{"formula": "LiGaI4", "sg": "I-4", "xc": "DFT (r2SCAN)", "cell length a [Å]": 6.579, "lattice parameter c [Å]": 11.43, "theoretical density [g cm⁻³]": 3.922, "avg. NN distance rNN [Å]": 2.608, "average distance from Ga to its 4 nearest neighbors [Å]": 2.572}
{"formula": "Al1 Au5 Zn4", "sg": "P4/mmm", "case": "Ni_Zn (next to 1 Al, 8 Au and 5 Zn), substitution level 1/16", "xc": "DFT (r2SCAN)", "remark": "doubtful: the k-mesh, or the interpolation on it, may be too coarse", "cell length a [Å]": 3.218, "lattice parameter c [Å]": 15.07}
{"formula": "In4 Pd3 Rh1 Sr2", "sg": "C222", "case": "Cd_In (site 2 of 3), substitution level 1/12", "xc": "DFT (r2SCAN)", "cell length a [Å]": 6.457, "lattice parameter b [Å]": 6.481, "lattice parameter c [Å]": 11.03, "mean dopant–neighbour distance over the 4 closest atoms [Å]": 2.760, "per-atom volume change ΔV/V0 [%]": -0.140}
{"formula": "Ag2 Ni1 Pd9", "sg": "P4/mmm", "case": "-1% (001) biaxial strain", "xc": "DFT-PBEsol", "cell length a [Å]": 3.845, "lattice parameter c [Å]": 11.73, "theoretical density [g cm⁻³]": 11.80, "avg. NN distance rNN [Å]": 2.693, "shortest bond length from Ni to its first coordination sphere [Å]": 2.666, "maximum distance from Ni to its first-shell neighbors [Å]": 2.719}
{"formula": "NbMo4Si", "sg": "Amm2", "case": "-1% uniaxial strain along [001]", "xc": "DFT (r2SCAN)", "cell length a [Å]": 3.250, "lattice parameter b [Å]": 4.348, "lattice parameter c [Å]": 13.05, "theoretical density [g cm⁻³]": 9.095, "avg. NN distance rNN [Å]": 2.674, "shortest bond length from Si to its first coordination sphere [Å]": 2.686}
{"formula": "Co21Ga2B6", "sg": "Fm-3m", "case": "at 8 GPa", "xc": "DFT (r2SCAN)", "cell length a [Å]": 10.29, "theoretical density [g cm⁻³]": 8.800, "avg. NN distance rNN [Å]": 2.082, "shortest bond length from B to its first coordination sphere [Å]": 2.027, "maximum distance from B to its first-shell neighbors [Å]": 2.070, "relative volume change [%]": -3.105}
{"formula": "Cd1 In2 O4", "sg": "I41/amd", "case": "Y_In, substitution level 1/8", "xc": "DFT-PBEsol", "cell length a [Å]": 6.526, "lattice parameter c [Å]": 9.221, "mean dopant–neighbour distance over the 6 closest atoms [Å]": 2.251, "per-atom volume change ΔV/V0 [%]": 1.168}
{"formula": "Hf6AlN", "sg": "R-3", "xc": "DFT (r2SCAN)", "cell length a [Å]": 8.349, "lattice parameter c [Å]": 7.548, "theoretical density [g cm⁻³]": 12.16, "avg. NN distance rNN [Å]": 2.325, "smallest interatomic separation [Å]": 2.221}
{"formula": "Co1 Cu2 S4 Sn1", "sg": "I-42m", "xc": "rev-vdW-DF2", "cell length a [Å]": 5.389, "lattice parameter c [Å]": 10.641, "experimental value": "a = 5.396, c = 10.789 Å (X-ray powder diffraction)"}
{"formula": "pseudobrookite-type MgTi2O5", "xc": "hybrid DFT (HSE06)", "cell length a [Å]": 3.716, "lattice parameter b [Å]": 9.701, "lattice parameter c [Å]": 10.00, "theoretical density [g cm⁻³]": 3.684, "avg. NN distance rNN [Å]": 1.879, "average distance from Ti to its 6 nearest neighbors [Å]": 1.968, "experimental value": "a = 3.745, b = 9.728, c = 9.99 Å (diffraction, on the paper's own axes), density = 3.58 g/cm³"}
{"formula": "Al2 As5 Ga1 In2", "sg": "R3m", "case": "under 1 GPa", "xc": "DFT (r2SCAN)", "cell length a [Å]": 4.112, "lattice parameter c [Å]": 50.54, "theoretical density [g cm⁻³]": 4.901, "avg. NN distance rNN [Å]": 2.488, "mean distance d_avg of the 4 nearest atoms from the As site [Å]": 2.523}
{"formula": "NaBa2O6I", "sg": "Fm-3m", "xc": "hybrid DFT (HSE06)", "cell length a [Å]": 8.348, "theoretical density [g cm⁻³]": 5.944, "avg. NN distance rNN [Å]": 2.132, "experimental value": "a = 8.334 Å (time-of-flight neutron powder diffraction)"}
{"formula": "Na2O2", "sg": "P-62m", "xc": "BEEF-vdW", "cell length a [Å]": 6.296, "lattice parameter c [Å]": 4.540, "experimental value": "a = 6.208, c = 4.46 Å (diffraction)"}
{"formula": "Cd3 Pb1 Se4", "sg": "I-42m", "xc": "DFT (r2SCAN)", "cell length a [Å]": 6.331, "lattice parameter c [Å]": 12.52, "theoretical density [g cm⁻³]": 5.695, "avg. NN distance rNN [Å]": 2.697, "average distance from Se to its 4 nearest neighbors [Å]": 2.736}
{"formula": "C2 Ta2 V1", "case": "slab model of the (11-20) surface, roughly 9 angstroms thick, using the ordered phase's crystallographic axes", "xc": "DFT-PBEsol", "cell length a [Å]": 5.310, "lattice parameter b [Å]": 7.387, "avg. NN distance rNN [Å]": 2.058, "vertical distance between the top and bottom atoms [Å]": 7.646}
{"formula": "Ca2 I6 Na1 Tl1", "sg": "Amm2", "case": "Se_I (site 1 of 4), substitution level 1/18", "xc": "DFT (r2SCAN)", "cell length a [Å]": 11.51, "lattice parameter b [Å]": 4.504, "lattice parameter c [Å]": 14.85, "mean dopant–neighbour distance over the 4 closest atoms [Å]": 2.988, "per-atom volume change ΔV/V0 [%]": -1.563}
{"formula": "Ca3 O6 W1", "sg": "P21/c", "xc": "BEEF-vdW", "cell length a [Å]": 5.596, "lattice parameter b [Å]": 5.869, "lattice parameter c [Å]": 9.832, "∠(a, c) [deg]": 124.52, "experimental value": "a = 5.54, b = 5.79 Å (powder XRD, on the paper's own axes)"}
{"formula": "Al1 B1 N2", "sg": "Cm", "case": "+0.5% (100) biaxial strain", "xc": "r²SCAN+rVV10", "cell length a [Å]": 5.628, "lattice parameter b [Å]": 2.724, "lattice parameter c [Å]": 4.837, "theoretical density [g cm⁻³]": 3.041, "avg. NN distance rNN [Å]": 1.588, "shortest bond length from B to its first coordination sphere [Å]": 1.498}
{"formula": "Cs2 Pd1 S2", "sg": "Cmc21", "case": "-1.2% (100) biaxial strain", "xc": "hybrid DFT (HSE06)", "cell length a [Å]": 3.721, "lattice parameter b [Å]": 12.57, "lattice parameter c [Å]": 12.69, "theoretical density [g cm⁻³]": 4.882, "avg. NN distance rNN [Å]": 2.813, "shortest bond length from S to its first coordination sphere [Å]": 2.390}